Compound, Symmetry, Case, Functional, Remark, Result, lab value
monoclinic CsKAg2O4, C2, -3% (001) biaxial strain, r²SCAN+D3(BJ), -, lowest ω_opt(Γ) (< 0 if imaginary) 55.80 cm⁻¹; mean electronic dielectric constant ε∞ 3.918; static refractive index n(0) averaged over directions 1.979, -
orthorhombic Y3Si2O8Cl(110) slab, Pnma, "terminated by 2 O (out of O3Cl) over OCl (out of O3Cl) and O, from the bulk band edges", r²SCAN, -, E_vac − E_CBM 2.52 eV, -
monoclinic Sc4NiRh, C2/c, -, r²SCAN, -, interband imaginary permittivity ε″ at 3 eV 14; interband imaginary permittivity ε″ at 5 eV 6.8, -
orthorhombic BaPtInSn2, Imm2, "biaxially strained by +1.6% in the (001) plane, cell otherwise fixed", r²SCAN, without LO-TO splitting, highest phonon wavenumber at q = 0 (without LO–TO splitting) 161 cm⁻¹, -
SrAu2P4, Fddd, electrons, r²SCAN + spin-orbit coupling, "The undoped crystal's own electrons and holes change the coefficient by 10 μV/K or more up to 10¹⁸ per cm³ at 300 K, up to 10²⁰ at 600 K and up to 10²⁰ at 900 K, and the second set's often at heavier doping and lower temperature too. Those values, of which some even have their sign reversed, hang on the gap, and on giving electrons and holes the same relaxation time. r2SCAN usually makes a gap too narrow. HSE06 gives these bands a gap of 0.45 eV", peak thermoelectric power factor per relaxation time at room temperature 16 ×10¹⁰ W/(m K² s); peak thermoelectric power factor per relaxation time at 600 K 37 ×10¹⁰ W/(m K² s); peak thermoelectric power factor per relaxation time at 900 K 50 ×10¹⁰ W/(m K² s), -
monoclinic HgCd2Te3, Cc, -, r²SCAN+rVV10, -, computed band gap Eg 0.61 eV, -
cubic CaH2, Fm-3m, -1% (001) biaxial strain, mBEEF, -, mean atomic volume 13.8 Å3/atom, unstrained CaH2 (Pnma): volume 11.98 Å³/atom (diffraction)
monoclinic In2NpBr4Cl2, C2/m, -, r²SCAN+rVV10, -, formation enthalpy -1.40 eV atom⁻¹, -